a-Ta–O (28.6 at.% Ta and 71.4 at.% O), F incorporated on the O site (F_{O}) by HSE (remark: this method missed its lab check; a learned potential made the glass) -> standard deviation over sites of the vertical level above valence band (charge 0 to +1) 0.21 eV
InS (indium sulfide) (Pnnm, #58) by HSE -> calculated band gap 2.22 eV; vs experimental value: band gap 1.9 eV (single crystal, 300 K, optical measurements)
ZrTaIr6 intermetallic (P4/mmm, #123) by PET-MAD-S 1.6 (machine-learned potential) -> lowest optical phonon at the zone centre (negative if imaginary) 114.7 cm⁻¹
Nb2Co3Mo intermetallic (R-3m, #166) by SevenNet-0 (machine-learned potential) -> bulk modulus 219 GPa
HgGa4As4Se (R3m, #160), absolute temperature 600 K by r²SCAN+rVV10 -> lattice thermal conductivity (a) 2.4 W/(m K), lattice thermal conductivity (b) 2.4 W/(m K), lattice thermal conductivity (c) 0.59 W/(m K)
Ti3Pd2Zn intermetallic (P4mm, #99) by GGA-PBEsol -> lowest optical phonon at the zone centre (negative if imaginary) 89.29 cm⁻¹
C28H22O2S4 (P21/c, #14), external pressure of 0.5 GPa by HLE17 -> electron effective mass 3.55 electron masses
cubic perovskite KTO, substitutional Ti impurity at the K site, substituted fraction x = 1/8 by r²SCAN (remark: doubtful: the moment doesn't fit the electron count, so bands are partly filled on this k-mesh) -> calculated widest gap near the Fermi level 1.865 eV, calculated gap between filled and empty levels 0.000 eV; vs experimental value: undoped KTaO3 (Pm-3m): band gap 3.4 eV
Mo3S5Se (R3, #146) by HSE -> calculated smallest direct gap 1.153 eV
SrPb2SnTe4 (strontium lead tin telluride) (P4/mmm, #123) by vdW-DF-cx -> hole mass (harmonic mean over directions) 0.156 m_e
Mg2AsN3 (Cmc21, #36) by HLE17 -> calculated smallest direct gap 3.373 eV
Sr2Pt4GaSn3 (P-4m2) by r²SCAN -> unscreened plasma energy of free electrons 4.59 eV, least unscreened plasma energy over polarisations 3.14 eV, lowest plasmon 12.44 eV, plasmonic quality −ε1/ε2 at 633 nm 0.59, sunlight absorbed by an opaque piece 34 %, daylight through a 10 nm film 36 %
Sr2ZnAl3 intermetallic (Cm, #8) by r²SCAN -> mean interband ε2 from 800 to 2500 nm 21
AuBrCl (P21/m, #11) by HSE06+D3(BJ) (remark: without LO-TO splitting) -> highest zone-center phonon 246 cm⁻¹
CdSbAs (C2, #5) by G0W0@r²SCAN (with r²SCAN's spin-orbit coupling added) -> calculated least direct gap by G0W0 with spin-orbit coupling 0.88 eV, calculated excess of the least direct gap over the band gap by G0W0 with spin-orbit coupling 0.32 eV
YCo3P2 (C2/m) by r²SCAN -> resistivity times mean free path along worst axis 89.9 ×10⁻¹⁶ Ω m², spin polarisation of current 12 %
CuAg8 intermetallic (I4/mmm, #139) by r²SCAN -> share of the positive part of the expansion at 300 K that modes with a negative Grüneisen parameter cancel, by r2SCAN 0.00 %, mean linear thermal expansion at 300 K in the full quasi-harmonic approximation by r2SCAN 23.7 10⁻⁶/K, product of Young's modulus and the square of r2SCAN's mean linear expansion at 300 K 33.4 J/(m³ K²)
I4/mmm In(001) on Fm-3m RbBr(100), fit 2 by r²SCAN+rVV10 with HSE06 band edges (remark: this method failed a lab check: a barrier's change between two metals on one substrate) -> electron barrier 2.18 eV, hole barrier 3.18 eV
Be2Zn3CdSe2Te4 (C2, #5), ε_[100] = -1%, uniaxial by HSE -> longest distance from Be to its first shell of neighbours 2.466 Å, mean transverse strain 0.342 %
Sr4ZrTi3O12 (strontium zirconium titanium oxide) (P4/mmm, #123), (001) facet, terminated by TiO2 over SrO and ZrO2, from the bulk band edges by HSE -> surface electron affinity 3.67 eV
YSiBO5 (P3121, #152) by r²SCAN -> mean Bader charge (Y) 2.35 e, mean Bader charge (Si) 3.32 e, mean Bader charge (B) 2.45 e, mean Bader charge (O) -1.62 e
ZrSiS(001)/Sc3InN(100) interface by r²SCAN+rVV10 -> work of separation 1.60 J/m², shortest distance across 2.49 Å, contact potential 1.43 eV
Ga4Sb3As (P-43m), electrons by r²SCAN + spin-orbit coupling (remark: The undoped crystal's own electrons and holes change the coefficient by 10 μV/K or more up to 10¹⁹ per cm³ at 300 K, up to 10¹⁹ at 600 K and up to 10¹⁹ at 900 K, and the second set's often at heavier doping and lower temperature too. Those values hang on the overlap, and on giving electrons and holes the same relaxation time. r2SCAN can close a real gap. HSE06 gives these bands a gap of 0.27 eV) -> Seebeck coefficient at 300 K (doping 1e+18 per cm³) -17 μV/K, Seebeck coefficient at 300 K (doping 1e+19 per cm³) -71 μV/K, Seebeck coefficient at 300 K (doping 1e+20 per cm³) -30 μV/K
CuGa3As2Se2(114) surface (P-4m2, #115), terminated by CuGa3As2Se2 over CuGa3As2Se2, from the bulk band edges by r²SCAN -> surface ionization energy 4.80 eV